Ba2ZrSe4 (space group I4/mmm) by r2SCAN and r2SCAN+rVV10 => static dielectric constant ε0 49
BaCF (space group C2/m), biaxially strained by +2.4% in the (001) plane by r²SCAN => static dielectric constant ε0 9
CaB2O4 (space group Cccm) by GGA-PBEsol => static dielectric constant ε0 8
Mg2SnS4 (space group Pnma) by r²SCAN => static dielectric constant ε0 10
Cd2ZnSe2S (space group Cmc21) by r2SCAN and r2SCAN+rVV10 => static dielectric constant ε0 9
TiFeRuSi (space group F-43m) by r²SCAN => static dielectric constant ε0 52
CaLu2O4 (space group Pnma) by r²SCAN => static dielectric constant ε0 27
monocarboaluminate (Ca4Al2(CO3)(OH)12·5H2O) by r2SCAN and r2SCAN+rVV10 => static dielectric constant ε0 6
BaAg2TiF8 (space group P2/m) by r²SCAN => static dielectric constant ε0 10
Na2YBiTe3Se (space group Pm) by GGA-PBEsol => static dielectric constant ε0 22
Al3BP3As (space group Pmm2), +1.5% equibiaxial strain in (001), other strain components zero by GGA-PBEsol (remark: doubtful) => static dielectric constant ε0 12
Ba2RhTaO6 (space group P63/mmc) by r²SCAN => static dielectric constant ε0 25
β-GeSe2 by r2SCAN and r2SCAN+rVV10 => static dielectric constant ε0 8
MgAu2F8 (space group P21/c) by r²SCAN => static dielectric constant ε0 4
Sr2RhF7 (space group P21/c) by r²SCAN => static dielectric constant ε0 9
rock-salt NaCl (space group Fm-3m) by DFT-LDA => static dielectric constant ε0 5 [experiment: static permittivity 5.85]
Li2GeVO5 (space group P4/nmm) by r2SCAN+U and HSE06 => static dielectric constant ε0 15
SrC2 (space group C2/m) by GGA-PBEsol => static dielectric constant ε0 9
H-type La2Si2O7 by r²SCAN => static dielectric constant ε0 14
BaAg2GeSe2S2 (space group C2) by r2SCAN and r2SCAN+rVV10 => static dielectric constant ε0 12
InAlWO6 (space group P-31c), biaxially strained by +3% in the (0001) plane by GGA-PBEsol => static dielectric constant ε0 27
Ca3Al2O6 (space group P21) by r2SCANh => static dielectric constant ε0 13 [experiment: Ca3Al2O6 (Pa-3): static permittivity 14.5 (ceramic, microwave frequency, sintered at 1425 C)]
InNbO4 (space group Cmcm) by GGA-PBEsol => static dielectric constant ε0 9
Cs2LiAlCl6 (space group Fm-3m), at 1.5 GPa by GGA-PBEsol (remark: doubtful: two programs disagree under PBEsol) => static dielectric constant ε0 10
RbMgSb (space group P4/nmm), P = 1.5 GPa by r²SCAN => static dielectric constant ε0 10
post-aragonite SrCO3 by GGA-PBEsol => static dielectric constant ε0 24 [experiment: SrCO3 (Pnma): static permittivity 8.85 (powder, 298 K, dielectric measurement at 200 kHz)]
Li2B4O7 (space group I41cd) by revPBE => static dielectric constant ε0 6 [experiment: static permittivity 8.2 (single crystal, surface-wave substrate)]
K2NaIrH6 (space group Fm-3m) by DFT-LDA => static dielectric constant ε0 8
MgZnCd2Te4 (space group Cm), biaxially strained by +3% in the (010) plane by GGA-PBEsol (remark: doubtful) => static dielectric constant ε0 11
BiAl2S4 (space group P4/nnc) by r²SCAN => static dielectric constant ε0 13
LaAlWO6 (space group P312) by r²SCAN => static dielectric constant ε0 27
rock-salt BaO by r2SCAN+rVV10 => static dielectric constant ε0 51 [experiment: static permittivity 34 (dielectric measurement up to radio frequencies)]